Computed values

Co₄NiVS₈ [No. 160]
functional: MACE-MPA-0 (machine-learned potential)
volume: 14.8 Å³/atom

Rb₂AgNiF₆ [No. 225]
functional: DFT (PBEsol)
volume: 14.8 Å³/atom

BaMnSb [P4/nmm]
functional: HSEsol
remark: not the ground state
volume: 29.5 Å³/atom

ScAlSb₂ [No. 186]
functional: r2SCAN meta-GGA
volume: 28.3 Å³/atom

α-boron oxide [No. 152]
functional: r2SCAN meta-GGA
volume: 9.1 Å³/atom
experiment: volume 9.05 Å³/atom (diffraction)

HfV₂O₆ [No. 12]
functional: r2SCAN+U
volume: 13.6 Å³/atom

InAuNiSn [P3m1], +1.5% biaxial strain in the (11-20) plane
functional: HSEsol+SOC
volume: 19.0 Å³/atom

La₂MnAlO₆ [No. 148]
functional: MACE-MPA-0 (machine-learned potential)
volume: 11.9 Å³/atom

ordered Si₀.₅Ge₀.₁₂₅Sn₀.₃₇₅ [No. 156], +1.6% isotropic strain within the (0001) plane
functional: r2SCAN+D3(BJ)
volume: 26.2 Å³/atom

C₃₀H₂₈N₂O₄S₄ [No. 2]
functional: r2SCAN+rVV10
volume: 9.8 Å³/atom

CClN [No. 107], at 4.5 gigapascals
functional: SevenNet-0+D3(BJ) (machine-learned potential)
volume: 16.2 Å³/atom
experiment: CClN (Pmmn) at ambient pressure: volume 21.63 Å³/atom (diffraction)

V₂NbIr₃ [No. 123]
functional: rev-vdW-DF2
volume: 14.4 Å³/atom

EuMoO4F [P21/c]
functional: r2SCAN meta-GGA
volume: 14.6 Å³/atom

Sr₂AsPS₆ [No. 146]
functional: r2SCAN+D3(BJ)
volume: 25.3 Å³/atom

Ti₄Ta₄SiGe₃ [No. 38]
functional: HSE06 hybrid DFT
volume: 16.8 Å³/atom

Ga5AlP2As4 [R3]
functional: GAM
volume: 23.2 Å³/atom